Calculated properties

AuBr₁₂La₇ (space group No. 2) | r2SCAN+rVV10 | ⟨q_Bader⟩(La): 1.64 e | ⟨q_Bader⟩(Au): -2.52 e | ⟨q_Bader⟩(Br): -0.74 e
AuBrF₆ (space group No. 4) | r2SCAN+rVV10 | energy above hull (E_hull): 0.0 meV atom⁻¹ | cohesive energy: 2.40 eV/atom | density: 5.35 g cm⁻³ | formation energy E_f calculated with spin–orbit coupling (SOC): -1.085 eV/atom
Ag₂S₂Se₂SnSr (space group No. 5), at 300 K | r2SCAN+rVV10 | phononic part of the thermal conductivity for heat flow along the crystallographic a axis: 0.45 W m⁻¹ K⁻¹ | phonon thermal conductivity along b: 0.61 W m⁻¹ K⁻¹ | lattice thermal conductivity along the c axis: 0.43 W m⁻¹ K⁻¹
CaGe₂Ir₂ (space group No. 139) | r2SCAN+SOC (remark: The undoped crystal's own electrons and holes change the coefficient by 10 μV/K or more up to 10²¹ per cm³ at 300 K, up to 10²¹ at 600 K and up to 10²¹ at 900 K, and the second set's often at heavier doping and lower temperature too. Those values, of which some even have their sign reversed, hang on the overlap, and on giving electrons and holes the same relaxation time) | intrinsic Seebeck coefficient at room temperature: -1 μV/K | intrinsic Seebeck coefficient at 600 K: -1 μV/K | intrinsic Seebeck coefficient at 900 K: -2 μV/K
Ga₂Pt₉Zr (space group No. 123) | DFT (r2SCAN) | incompressibility: 237 GPa
Co4SiGe (space group Pmn21) | r2SCAN+rVV10 | average volume per atom: 10.8 Å³ per atom
Ba4Pt3Ge (space group Pmm2) | DFT (r2SCAN) | Pt–Ge nearest-neighbor distance: 2.52 Å | Pt–Pt nearest-neighbor distance: 2.84 Å | Ba–Pt nearest-neighbor distance: 3.16 Å
DyCd (space group Pm-3m) | DFT (r2SCAN) | total magnetization excluding 4f moments: 0.00 μB per formula unit
BeMgTe₂ (space group No. 122) | r2SCAN+rVV10 | modulus of rigidity (G): 23 GPa | modulus of elasticity in tension: 59 GPa
GeNaNpO₅ (space group No. 15) | hybrid DFT (HSE06) | calculated min. direct gap: 3.33 eV
PbTe (space group P63/mmc) | MACE-MPA-0 (machine-learned potential) | average volume per atom: 44.5 Å³ per atom [experiment: PbTe (Fm-3m): volume 33.73 Å³/atom (diffraction)]
C24H34N2O2Si2 (space group P-1) | r2SCAN+rVV10 | mh at 2° to [100]: 17 m_0
Mg₃Pt₁₂Si (space group No. 123) | DFT (r2SCAN) | absorption cross section per unit volume of a small sphere in water from 400 to 700 nm: 12 μm²/μm³ | absorption cross section per unit volume of a small sphere in water from 700 to 1350 nm: 4.4 μm²/μm³
PbCl2-type BaBrCl (space group Pnma), at 300 K | r2SCAN+rVV10 | single-grain lattice thermal conductivity κl (a axis, 100 nm grain): 0.69 W m⁻¹ K⁻¹ | lattice thermal conductivity along the b axis within a single 100 nm grain: 0.78 W m⁻¹ K⁻¹ | intragranular κ_lat along the c axis (grain size 100 nm): 0.49 W m⁻¹ K⁻¹
Pb5Cd2Se2Te5 (space group R3m) | DFT-PBEsol | average volume per atom: 30.0 Å³ per atom
O₅SeSr₂ (space group No. 107) | DFT (r2SCAN) | no: 1.788 | refractive index nc (E ∥ c): 1.714
Al₅AsN₂P₂ (space group No. 119), at 1.5 GPa | DFT (LDA) | average volume per atom: 15.5 Å³ per atom
Al₂HfO₈Sr₃ (space group No. 164) | DFT (r2SCAN) | modulus of rigidity (G): 63.7 GPa | modulus of elasticity in tension: 161 GPa | Poisson ratio (ν): 0.27 | density: 5.35 g cm⁻³ | bulk modulus under hydrostatic loading: 116 GPa | universal elastic anisotropy (AU): 0.39
Co₄Mn₃Si (space group No. 139), (101)-oriented surface, top layer Co, then Si | DFT (r2SCAN) | vacuum work function: 4.18 eV
barytocalcite barium calcium carbonate, O-site F, site 2e at 0.64 0.25 0.51, in the growth that favours it most | r2SCAN with HSE06 band edges (remark: further charges may be stable) | defect formation energy at the valence band maximum (q = +1): -0.93 eV | defect formation energy at the valence band maximum (q = 0): 2.48 eV | defect formation energy at the valence band maximum (q = -1): 5.89 eV
Br₆InKPb₂ (space group No. 146) | r2SCAN+rVV10 | ⟨q_Bader⟩(K): 0.86 e | ⟨q_Bader⟩(Pb): 1.21 e | ⟨q_Bader⟩(In): 0.75 e | ⟨q_Bader⟩(Br): -0.67 e
MnN₃Sr₂ (space group No. 2) | r2SCAN and HSE06 | maximum polar-mode LO frequency ωLO: 852 cm-1
Be₂Ge₂P₃Sb (space group No. 5), on the lattice of Be2Ge2P3As | hybrid DFT (HSE06) | calculated minimum direct band gap: 1.286 eV
amorphous Ti-Pb-O (cation ratio Ti:Pb = 61:39) | r2SCAN+rVV10 (remark: a learned potential made the glass; this method failed its lab check; its conductivities tend to be low) | Allen-Feldman thermal conductivity at 600 K: 0.816 W m⁻¹ K⁻¹